DFT results

Within r2SCANh, triclinic HgTi$_2$O$_5$ [P$\bar{1}$] is found to have a cell volume per atom of 19.2 Å³/atom. Within r2SCAN, tetragonal Rh$_4$NiPtAl$_6$ [I4/mmm] is found to have a cell volume per atom of 13.2 Å³/atom. AuCd2Ga [R3m] was studied in PET-OMAD-S (machine-learned potential), where its cell volume per atom equals 21.1 Å³/atom. Within r2SCAN+rVV10, Y2SnTe [P4/mmm] is found to have a cell volume per atom of 29.5 Å³/atom. Within MACE-MPA-0 (machine-learned potential), LaScCu2O2Te2 [P4mm] is found to have a cell volume per atom of 19.2 Å³/atom. Within r2SCAN+rVV10, monoclinic Gd$_3$O$_4$ [C2/m] is found to have a cell volume per atom of 15.5 Å³/atom. SmCrS3 [Pnma] was studied in r2SCAN, where its cell volume per atom equals 18.7 Å³/atom. tetragonal ScMnRuSi$_2$ [I$\bar{4}$m2] was studied in PBEsol, where its cell volume per atom equals 14.9 Å³/atom. Within r2SCAN, orthorhombic WRh$_2$Zn$_2$ [Cmmm] is found to have a cell volume per atom of 14.6 Å³/atom. tetragonal PrZnSbO [P4/nmm] was studied in r2SCAN, where its cell volume per atom equals 21.2 Å³/atom. Within r2SCAN+rVV10, Na2ThPuSe4 [P2/m] is found to have a cell volume per atom of 26.6 Å³/atom. Within HSE06, tetragonal SrCo$_2$Pb$_2$ [I4/mmm] is found to have a cell volume per atom of 22.2 Å³/atom. Within r2SCANh, orthorhombic Ca$_2$NbO$_4$ [Pbam] is found to have a cell volume per atom of 12.6 Å³/atom. Al3SbAs2 [P-3m1] was studied in rVV10, where its cell volume per atom equals 21.1 Å³/atom. CaF2-type CoSi$_2$ (biaxially strained by -1% in the (001) plane) was studied in LAK, where its cell volume per atom equals 12.6 Å³/atom. In the lab, unstrained CoSi2 (Fm-3m) shows a volume of 12.87 Å³/atom (diffraction). Within r2SCAN, tetragonal MgPt$_2$Ag [I4/mmm] is found to have a cell volume per atom of 15.9 Å³/atom. Within r2SCAN+U, tetragonal Ba$_2$MnSbO$_6$ [I4/mmm] is found to have a cell volume per atom of 13.5 Å³/atom. rhombohedral NiZrF$_6$ [R$\bar{3}$] was studied in SevenNet-l3i5 (machine-learned potential) (remark: doubtful), where its cell volume per atom equals 16.7 Å³/atom. Within r2SCAN+rVV10, monoclinic Sr$_2$(CN$_2$)I$_2$ [C2/m] is found to have a cell volume per atom of 27.4 Å³/atom. Within r2SCAN, cubic Ti$_8$N [Fm$\bar{3}$m] is found to have a cell volume per atom of 15.7 Å³/atom. Within r2SCAN, hexagonal ScRh$_6$Ge$_4$ [P$\bar{6}$m2] is found to have a cell volume per atom of 15.1 Å³/atom. Within r2SCAN, CoNiRh4 [C2/m] is found to have a cell volume per atom of 12.9 Å³/atom. Within r2SCAN, cubic Dy$_4$CrGa$_{12}$ [Im$\bar{3}$m] is found to have a cell volume per atom of 18.6 Å³/atom. Measurements on Dy4CrGa12 (Im-3m) find a volume of 18.53 Å³/atom (295 K, diffraction). α-CsPbBr$_3$ (ε_[110] = -0.5%, uniaxial) was studied in r2SCAN, where its cell volume per atom equals 41.9 Å³/atom. Experimentally, unstrained CsPbBr3 (Pm-3m) has a volume of 40.45 Å³/atom (diffraction). orthorhombic Cu$_2$MgSiSe$_2$S$_2$ [Pmn2$_1$] was studied in HSE06+D3, where its cell volume per atom equals 19.6 Å³/atom. C54-TiSi$_2$ was studied in HSE06, where its cell volume per atom equals 13.9 Å³/atom. Measurements on it find a volume of 14.14 Å³/atom (diffraction). Within r2SCAN, triclinic ScZrMn$_{17}$ [P1] is found to have a cell volume per atom of 15.5 Å³/atom. tetragonal KCoO$_2$ [P4/nmm] (biaxially strained by -2% in the (001) plane) was studied in r2SCAN+rVV10 (remark: not the ground state), where its cell volume per atom equals 13.8 Å³/atom. When unstrained KCoO2 (P4/nmm) is measured, the volume is 14.36 Å³/atom (diffraction). tetragonal La$_5$TiAl$_2$C$_2$ [I4/mmm] was studied in PET-MAD-S 1.6 (machine-learned potential), where its cell volume per atom equals 25.5 Å³/atom. Within PET-OMat-S+D3(BJ) (machine-learned potential), rhombohedral Li$_2$HfI$_6$ [R$\bar{3}$] is found to have a cell volume per atom of 32.5 Å³/atom. trigonal CsCaNpBr$_6$ [P$\bar{3}$1c] was studied in r2SCAN+U, where its cell volume per atom equals 43.9 Å³/atom. tetragonal Co$_2$Ag$_2$Cu [I4mm] was studied in r2SCAN (remark: doubtful: it relaxed to a cell whose proportions differ from the given one's by over 8%), where its cell volume per atom equals 13.7 Å³/atom.